Simulation summary

[r2SCAN meta-GGA] Nb6VAl [Pm-3]: hull distance = 24 meV/atom, E_coh per atom = 5.98 eV atom⁻¹, density of states at the Fermi energy = 0.86 per eV per atom, unrenormalized Sommerfeld coefficient γ_0 = 16.24 mJ/(mol K²), density ρ = 7.61 g/cm3
[r2SCAN+rVV10] Sn4As3 [R-3m]: hull distance = 0.0 meV/atom, E_coh per atom = 3.38 eV atom⁻¹, density of states at the Fermi energy = 0.26 per eV per atom, unrenormalized Sommerfeld coefficient γ_0 = 4.20 mJ/(mol K²), density ρ = 6.66 g/cm3, SOC-corrected formation energy = -0.081 eV atom⁻¹ [lab value: Sommerfeld coefficient 6.657 mJ/(mol K²) (in a structure assigned to a non-centrosymmetric group, from 0.37 to 2 K, by heat capacity, on a single crystal)]
[r2SCAN+rVV10] IrSr₃Ba [P2₁]: hull distance = 16 meV/atom, E_coh per atom = 3.28 eV atom⁻¹, density of states at the Fermi energy = 0.61 per eV per atom, unrenormalized Sommerfeld coefficient γ_0 = 7.15 mJ/(mol K²), density ρ = 4.33 g/cm3, SOC-corrected formation energy = -0.120 eV atom⁻¹
[r2SCAN meta-GGA] VCr₂Tl₂Se₆ [C2/m]: hull distance = 33 meV/atom, E_coh per atom = 3.57 eV atom⁻¹, density of states at the Fermi energy = 0.29 per eV per atom, unrenormalized Sommerfeld coefficient γ_0 = 7.6 mJ/(mol K²), density ρ = 6.39 g/cm3, SOC-corrected formation energy = -0.726 eV atom⁻¹
[r2SCAN meta-GGA] PtIr₂Ni [I4̄m2]: hull distance = 66 meV/atom, E_coh per atom = 6.14 eV atom⁻¹, density of states at the Fermi energy = 0.79 per eV per atom, unrenormalized Sommerfeld coefficient γ_0 = 7.48 mJ/(mol K²), density ρ = 19.42 g/cm3, SOC-corrected formation energy = -0.001 eV atom⁻¹
[r2SCAN+rVV10] ordered Ba₁.₅Sr₀.₅Sb [Immm]: hull distance = 31 meV/atom, E_coh per atom = 3.46 eV atom⁻¹, density of states at the Fermi energy = 0.52 per eV per atom, unrenormalized Sommerfeld coefficient γ_0 = 3.69 mJ/(mol K²), density ρ = 4.93 g/cm3, SOC-corrected formation energy = -1.093 eV atom⁻¹
[r2SCAN meta-GGA] AgPt4Se8 [F-43m]: hull distance = 36 meV/atom, E_coh per atom = 3.91 eV atom⁻¹, density of states at the Fermi energy = 0.43 per eV per atom, unrenormalized Sommerfeld coefficient γ_0 = 13.3 mJ/(mol K²), density ρ = 8.37 g/cm3, SOC-corrected formation energy = -0.378 eV atom⁻¹
[r2SCAN meta-GGA] InTiHf₂ [P4/mmm]: hull distance = 21 meV/atom, E_coh per atom = 5.12 eV atom⁻¹, density of states at the Fermi energy = 0.72 per eV per atom, unrenormalized Sommerfeld coefficient γ_0 = 6.80 mJ/(mol K²), density ρ = 10.49 g/cm3, SOC-corrected formation energy = -0.169 eV atom⁻¹